HSEsol gives germanium disulphide (Fdd2) a volume of 27.5 Å³ per atom. In the lab, it shows a volume of 24.82 Å³/atom (diffraction). r2SCAN+rVV10 predicts that Cu2HgC4N4 (P1) has a volume of 16.6 Å³ per atom. r²SCAN predicts that BiHgSr (P63mc) has a volume of 33.3 Å³ per atom. r2SCAN+D4 gives Te2O3F2 (P-1) a volume of 14.4 Å³ per atom. r²SCAN gives IrNiSr2O6 (P4/m) a volume of 11.9 Å³ per atom. r²SCAN predicts that Tc2ScPa (Fm-3m) has a volume of 18.4 Å³ per atom. PBE gives ZnMn2O4 (I41/a) a volume of 10.9 Å³ per atom. When ZnMn2O4 (I41/amd) is measured, the volume is 10.80 Å³/atom (diffraction). r²SCAN gives titanium(III) phosphide (Fm-3m) (without spin polarization) a volume of 15.5 Å³ per atom. PBEsol gives HfNiSi (Pnma) a volume of 14.2 Å³ per atom. r²SCAN gives SnInRh (F-43m) a volume of 21.0 Å³ per atom. r²SCAN gives CaReH8 (Imm2) a volume of 8.2 Å³ per atom. r²SCAN gives OsReHf (Imma) a volume of 16.8 Å³ per atom. r²SCAN gives Be4OF6 (P21) a volume of 9.5 Å³ per atom. r²SCAN gives BeZnSe2 (R3m) (+0.5% biaxial strain in the (0001) plane) a volume of 20.1 Å³ per atom. r²SCAN predicts that Cu2RbF7 (P4/nbm) has a volume of 13.5 Å³ per atom. TPSS predicts that CaBa2N2 (I4/mmm) has a volume of 25.8 Å³ per atom. r²SCAN gives Al3TlTe5 (R3m) a volume of 34.1 Å³ per atom. r²SCAN gives Gd2Lu3Pb3 (P63/mcm) a volume of 28.5 Å³ per atom. r²SCAN predicts that germanium diphosphide (Cmc21) has a volume of 23.6 Å³ per atom. r²SCAN predicts that AlSc3N (Pm-3m) has a volume of 17.1 Å³ per atom. r2SCAN+U predicts that CrKCl3 (C2/c) has a volume of 24.7 Å³ per atom. vdW-DF3-opt2 gives CdHSI (Pmn21) a volume of 23.5 Å³ per atom. r²SCAN predicts that Mg2OsN4 (I-42d) has a volume of 13.7 Å³ per atom. r2SCAN+rVV10 gives LiScS2O8 (R3) a volume of 13.8 Å³ per atom. rev-vdW-DF2 predicts that Bi2SbTeI (R3m) has a volume of 36.5 Å³ per atom. PBE0 gives VTlO2F2 (P21) a volume of 17.1 Å³ per atom. PBE predicts that potassium hexahydridosilicate (Fm-3m) has a volume of 13.5 Å³ per atom. PET-OMAD-S+D3(BJ) (machine-learned potential) gives GaY2ScN4 (R-3m) a volume of 11.9 Å³ per atom. HSE06 gives LiK2BO3 (C2) a volume of 13.7 Å³ per atom. As measured, it has a volume of 13.66 Å³/atom (diffraction). PET-OMat-S (machine-learned potential) gives zinc-blende AlP (F-43m) (+1% biaxial strain in the (001) plane) a volume of 21.1 Å³ per atom. PBE gives AlLi2KF6 (C2/m) a volume of 14.0 Å³ per atom. WC predicts that cubic spinel trigermanium tetranitride has a volume of 10.2 Å³ per atom.